First-principles data

With r2SCAN, we obtain for Al4 Mg1 Sc1 (F-43m, cubic) a CIELAB lightness of 82, a color coordinate a* of 5, a CIELAB b* of 1 and a C* (CIELAB color) of 5.
With r2SCAN+U, we obtain for SrPbV2O8 (C2/c) a calculated lowest direct bandgap of 2.82 eV.
With r2SCAN, we obtain for Ag5 Ca4 Sc1 (P4/mmm, tetragonal) a formation energy per atom of -0.27 eV per atom.
Calculations on the (10-10) surface plane of Co1 In1 Sc3 (P6_3/mmc, hexagonal) (11.8 Å thin film) with r2SCAN yield a near-Fermi-level density of states (DOS, window half-width ≈ 0.2 eV) of 0.824 states/eV per atom.
With PBEsol, we obtain for Co1 Nb5 Ta4 (P4/mmm, tetragonal) a near-Fermi-level density of states (DOS, window half-width ≈ 0.2 eV) of 1.214 states/eV per atom.
Calculations on ordered Sc0.5Al0.5N (P4/mmm, tetragonal) (biaxially strained by -1.2% in the (001) plane) with PET-MAD-S 1.6 (machine-learned potential) yield a V/N of 9.8 Å³/atom.
When Hf3N4 (I-43d) is measured, the volume is 10.75 Å³/atom (diffraction). With SCAN, we obtain for cubic trihafnium tetranitride (I-43d, cubic) a V/N of 10.6 Å³/atom.
Calculations on La6Al2SiS14 (P3) with r2SCAN yield a principal EFG component Vzz at the Si site of -0.67 ×10²¹ V/m² and an electric field gradient asymmetry η at the silicon nucleus of 0.00.
Calculations on As1 C1 Nb1 V1 (P-3m1, trigonal) with r2SCAN yield a Drude plasma energy ħΩ_p of 4.33 eV, an RMS Fermi velocity of 4.57 ×10⁵ m/s, a product of electrical resistivity ρ and carrier mean free path λ of 12.4 ×10⁻¹⁶ Ω m², a lowest Drude plasma frequency of 4.12 eV, a plasma frequency along the direction where it is highest of 4.74 eV and a ρ × λ (best axis) of 10.6 ×10⁻¹⁶ Ω m².
Calculations on Co3 La14 Pt6 (P3m1, trigonal) with r2SCAN yield a mean atoms-in-molecules (AIM) charge on La of 1.17 e, a mean atoms-in-molecules (AIM) charge on Co of -1.53 e and a mean atoms-in-molecules (AIM) charge on Pt of -1.97 e.
Calculations on BaGaSb (P3m1) with r2SCAN and r2SCAN+rVV10 yield an electronic part of the relative permittivity (εel) of 20.2, an ionic part of the relative permittivity of 5.95, a refractive index n of 4.50, a refractive index anisotropy (Δn) of 1.094, a below-gap reflectance of 0.405 and an αel of 19.7 Å³ per formula unit.
With r2SCAN+rVV10, we obtain for rock-salt ErSb (Fm-3m) an average Bader volume per Er atom of 17.2 Å3 and an average Bader volume per Sb atom of 39.7 Å3.